Simulation summary

| Crystal | Space group | System | Method | Lattice parameter a [angstrom] | b lattice parameter [angstrom] | c [angstrom] | Density [g/cm³] | Average nearest-neighbor distance [angstrom] | Shortest Fe–X distance (X in the first shell) [angstrom] | experimental value |
|---|---|---|---|---|---|---|---|---|---|---|
| NaFeF<sub>3</sub> | Cmcm | uniaxial strain ∥ [010]: -1% | DFT-PBEsol | 2.948 | 10.35 | 7.476 | 3.954 | 2.105 | 2.025 | NaFeF3 (Cmcm): a = 3.138, b = 10.209, c = 7.459 Å (300 K, diffraction, on the paper's own axes) |